Simulation summary

| compound | space group | system | functional | volume [Å³ per atom] | experimental value |
|---|---|---|---|---|---|
| F$_{5}$Hg$_{3}$ | I4/mmm, tetragonal | - | r²SCAN | 15.4 | - |
| Pt$_{2}$S$_{6}$Zr | P$\bar{3}$1m, trigonal | - | r²SCAN+rVV10 | 21.1 | - |
| LaPdSi | P-6m2 | - | PBEsol | 21.8 | - |
| Si-I | - | pressurized to 8 GPa | SCC-DFTB (tight binding) | 18.9 | Si (Fd-3m) at ambient pressure: volume 20.02 Å³/atom (diffraction) |